Simulation summary

Q: What does r²SCAN+U and HSE06 give for CrAlMgO₄ spinel in Imma, No. 74?
A: The ε_s is 8.

Task: estimate the DFT (PBEsol) result for Ga₂Si₂O₇ in C2/m, No. 12 (remark: doubtful: two programs disagree under PBEsol).
Answer: ε_s 17

Q: What does r²SCAN and r²SCAN+rVV10 give for Mg(NO₃)₂·2H₂O in P2₁/c, No. 14?
A: The ε_s is 5.

Q: What does r2SCAN meta-GGA give for WMgCa₂O₆ in P2₁/c, No. 14?
A: The ε_s is 19.
In experiments on WMgCa2O6 (P21/c), the static permittivity is 18.37 (polycrystal, microwave dielectric measurement).

Task: estimate the r2SCAN meta-GGA result for SnAlNaTeSe₃ in P1, No. 1 (under 6 GPa).
Answer: ε_s 10

Task: estimate the r2SCAN meta-GGA result for Mo₃ZrCs₂O₁₂ in C2/c, No. 15.
Answer: ε_s 8

Q: What does r²SCAN and r²SCAN+rVV10 give for HfTe₅ in Cm, No. 8?
A: The ε_s is 80.

Task: estimate the DFT (PBEsol) result for Al2WO6 in P-31m (-1.2% biaxial strain in the (0001) plane).
Answer: ε_s 23

Task: estimate the DFT (PBEsol) result for BeBa₂N₂ in I4/mmm, No. 139 (remark: doubtful).
Answer: ε_s 45

Task: estimate the r²SCAN+U and HSE06 result for AgV2(PO4)(P2O7) in C2/c.
Answer: ε_s 11

Task: estimate the r2SCAN meta-GGA result for SrS₄O₁₃ in C2/c, No. 15.
Answer: ε_s 7

Task: estimate the HSE06+D3 result for perovskite ScGdO₃.
Answer: ε_s 23
As measured, it has a static permittivity of 23.8 (capacitance at room temperature).

Q: What does r2SCAN meta-GGA give for BaZn₂B₂O₆ in P2₁2₁2₁, No. 19?
A: The ε_s is 11.

Task: estimate the r2SCAN meta-GGA result for ordered MgSe₀.₅S₀.₅ in R-3m, No. 166.
Answer: ε_s 16

Task: estimate the r²SCAN+U and PBEsol+U result for CoZn₂TeO₆ in C2/c, No. 15.
Answer: ε_s 11

Task: estimate the r²SCAN+D3(BJ)-ATM result for ordered Na₀.₅Li₀.₅NbO₃ in R3, No. 146.
Answer: ε_s 18

Task: estimate the DFT (PBEsol) result for SnMg₂S₄ in I-42m, No. 121.
Answer: ε_s 7

Q: What does r2SCAN meta-GGA give for LiAgGa2Se3Te in P1 (on the lattice of LiAgAl2Se3Te)?
A: The ε_s is 10.

Task: estimate the r2SCAN meta-GGA result for Ba₃GeO in Pnma, No. 62.
Answer: ε_s 34

Q: What does r²SCANh give for Li₇SbO₆ in R3, No. 146?
A: The ε_s is 9.

Q: What does r²SCAN and r²SCAN+rVV10 give for AlNaI₄ in Pnma, No. 62?
A: The ε_s is 6.

Task: estimate the r2SCAN meta-GGA result for Ga₂CuAgSe₄ in I-4, No. 82.
Answer: ε_s 12

Q: What does r2SCAN meta-GGA give for Y₂MgO₄ in Fd-3m, No. 227?
A: The ε_s is 13.

Task: estimate the r²SCANh result for ordered Ga₀.₅Al₁.₅O₃ in R-3, No. 148.
Answer: ε_s 11